{"formula": "LaBiS3", "sg": "P2_1/m, no. 11", "case": "conduction-band electrons", "xc": "r²SCAN+SOC", "remark": "The undoped crystal's own electrons and holes change the coefficient by 10 μV/K or more up to 10¹⁸ per cm³ at 900 K, and the second set's often at heavier doping and lower temperature too. Those values hang on the gap, and on giving electrons and holes the same relaxation time. r2SCAN usually makes a gap too narrow. HSE06 gives these bands a gap of 1.32 eV", "Seebeck coefficient (1e+18 cm⁻³ doping, 300 K) [μV/K]": -429, "Seebeck coefficient (1e+19 cm⁻³ doping, 300 K) [μV/K]": -238, "Seebeck coefficient (1e+20 cm⁻³ doping, 300 K) [μV/K]": -94, "Seebeck coefficient (1e+21 cm⁻³ doping, 300 K) [μV/K]": -19}
{"formula": "SrZn2P2", "sg": "I4/mmm", "xc": "HSE06", "computed bandgap [eV]": 0.93, "measured": "SrZn2P2 (P-3m1): band gap 1.7 eV (powder, diffuse reflectance)"}
{"formula": "AgPdZr2F11", "sg": "C2/m, no. 12", "case": "(11-1) facet, outermost layer F, subsurface AgF and F and, on the other side, outermost layer F, subsurface F", "xc": "r2SCAN", "γ_avg [J m⁻²]": 0.48, "bulk CBM minus lowest unoccupied surface-state energy [eV]": 0.77, "tensile surface stress averaged over both faces and all in-plane directions [N/m]": 0.4}
{"formula": "Sr7Pd4O15", "sg": "Pc", "xc": "r2SCAN", "linear pressure coefficient of Eg [meV/GPa]": 8.7, "computed band gap volume deformation potential [eV]": -0.92, "computed logarithmic volume derivative of the minimum direct bandgap [eV]": -0.65, "bulk modulus under hydrostatic loading [GPa]": 106}
{"formula": "PdCuAuIn", "sg": "F-43m, no. 216", "xc": "r2SCAN", "Pd-4d N(EF) per eV per Pd atom": 0.23, "Cu-3d N(EF) per eV per Cu atom": 0.090, "Au-5d N(EF) per eV per Au atom": 0.096, "In-5s N(EF) per eV per In atom": 0.092, "In-5p N(EF) per eV per In atom": 0.44}
{"formula": "C16H14BrNO2S2", "sg": "P-1, no. 2", "xc": "HSE06", "computed bandgap [eV]": 2.87}
{"formula": "Ta2O3(TeO3)2", "sg": "P2_1/c, no. 14", "xc": "r2SCAN", "closest Te–O contact distance [angstrom]": 1.86, "closest Ta–O contact distance [angstrom]": 1.90}
{"formula": "SbBO3", "sg": "P-1, no. 2", "xc": "r²SCAN+rVV10", "average net Bader charge per Sb atom [e]": 2.04, "average net Bader charge per B atom [e]": 2.42, "average net Bader charge per O atom [e]": -1.49}
{"formula": "Ba2LaAu", "sg": "P4/mmm, no. 123", "xc": "AM05", "heat of formation [eV atom⁻¹]": -0.18}
{"formula": "Ca2NiPt2", "sg": "Immm, no. 71", "xc": "r2SCAN", "heat of formation [eV atom⁻¹]": -0.78}
{"formula": "CsBaMg2F7", "sg": "P4/mmm, no. 123", "xc": "HSE06", "computed bandgap [eV]": 8.40}
{"formula": "Rb4Na2AsP", "sg": "P-6m2, no. 187", "case": "at the lattice parameters of K4Na2AsP", "xc": "M08-HX", "computed direct band gap [eV]": 2.451}
{"formula": "YAu4In3", "sg": "R-3m, no. 166", "xc": "r2SCAN", "Vzz(Y) [×10²¹ V/m²]": 1.31, "EFG asymmetry parameter η at the Y site": 0.00}
{"formula": "CdSnGeAsP", "sg": "P1, no. 1", "case": "holes", "xc": "r²SCAN+SOC", "remark": "The undoped crystal's own electrons and holes change the coefficient by 10 μV/K or more up to 10²⁰ per cm³ at 300 K, up to 10²⁰ at 600 K and up to 10²⁰ at 900 K, and the second set's often at heavier doping and lower temperature too. Those values, of which some even have their sign reversed, hang on the overlap, and on giving electrons and holes the same relaxation time. r2SCAN can close a real gap. HSE06 gives these bands a gap of 0.04 eV", "Seebeck coefficient (1e+18 cm⁻³ doping, 600 K) [μV/K]": -37, "Seebeck coefficient (1e+19 cm⁻³ doping, 600 K) [μV/K]": -30, "Seebeck coefficient (1e+20 cm⁻³ doping, 600 K) [μV/K]": 39, "Seebeck coefficient (1e+21 cm⁻³ doping, 600 K) [μV/K]": 63}
{"formula": "Ti3TaCo4Si4", "sg": "Pmm2, no. 25", "case": "at the lattice parameters of Ti3TaCo4Al4", "xc": "r2SCAN", "density of states within about 0.4 eV of the Fermi energy [states/eV per atom]": 0.660, "spin polarization ratio near the Fermi energy [%]": -19.31, "maximum atom-resolved spin moment [μB]": 1.647}
{"formula": "RbTl3Np2Se6", "sg": "C2/m, no. 12", "xc": "r²SCAN+rVV10", "hole eff. mass (14° from bc-plane normal) [m_e]": 2.6, "hole mass transverse to that direction [m_e]": 1.1}